Benchmark for CoV2O6 (C2/m)

Net moment
- calculated, r²SCAN: 0.333 μB/atom
- calculated, GGA-PBEsol: 0.333 μB/atom
- calculated, PBEsol+U+SOC: 0.333 μB/atom
- calculated, DFT-LDA: 0.334 μB/atom
- calculated, GGA-PBE: 0.333 μB/atom
- calculated, TPSSh: 0.333 μB/atom
- calculated, optB86b-vdW: 0.333 μB/atom
- calculated, rMS-RPBEl: 0.333 μB/atom
- experiment: 0.5 μB (saturation moment per atom, powder, in a saturating field, 2 K, SQUID-VSM)